DFT results

Formula	Symmetry	System	expt.	Theory	Remark	Calculated band gap Eg [eV]
Mg4Zn4S5Se3	R3m	-	-	r2SCAN+D3(BJ)	-	2.4
Mn2PdFe9	P4/mmm	-	-	GGA-PBEsol	-	0.0
LiBrO4·H2O	C2/c, No. 15	-	-	HSE	-	5.7
Mg3Al3N5	P21/c, No. 14	-	-	HSE	-	3.4
SrNdGaO4	Aem2	-	-	HSE	4f levels left out	5.1
Ba2PdCuBi2	P-6m2	-	-	r2SCAN+rVV10	-	0.0
ScMoB2 (010)	Amm2, No. 38	t_film = 9.7 Å	-	HSE	-	0.0
Mg2ZnO3	I4/mmm, No. 139	uniaxial strain ∥ [110]: +1.2%	-	GW (G₀W₀@r2SCAN)	-	4.8
Ca2LaBi5	I4/mmm, No. 139	-	-	r2SCAN+rVV10	-	0.0
Ca3Sn	P63/m	(0001) surface, 11.0 Å film	-	r²SCAN	-	0.0
TaRu2In	P4/mmm, No. 123	-	-	r2SCAN+SOC	-	0.0
Ti2Se	Pnma, No. 62	-	-	HSE	-	0.0
CaAgZn	Ima2, No. 46	-	-	r²SCAN	-	0.0
GdMn3V4O12	R-3, No. 148	-	-	HSE	-	1.6
Ti2Se3	R-3c, No. 167	+0.5% isotropic strain within the (0001) plane	-	r²SCAN	-	0.0
Cu3ClI2	Imm2, No. 44	-	-	evGW@r2SCAN	-	2.6
ordered Ge0.5Si0.5C	P-6m2, No. 187	uniaxial strain ∥ [1-100]: +1%	-	HSE06+D3(BJ)	-	2.3
serrabrancaite (MnPO4·H2O)	-	-	-	HSE	-	3.8
NiB	Cmcm	-	band gap 0 eV (metallic, no gap)	r²SCAN	-	0.0
Pb2TiO4	I4/mmm, No. 139	pressurized to 6 GPa	-	r²SCAN	-	1.6
BiSI	P21/m	-	BiSI (Pnma): optical gap 1.64 eV (optical absorption)	r2SCAN+rVV10	-	1.8
PbHfO3	Ima2, No. 46	-	PbHfO3 (perovskite, Pbam): band gap 3.4 eV (optical measurement)	HSE	-	3.3
Y5Ir4Ni	P4/mmm	(110) surface, 7.1 Å film	-	HISS	-	0.0
C6H4FeN3O4S	P-1, No. 2	-	-	HSE	-	2.6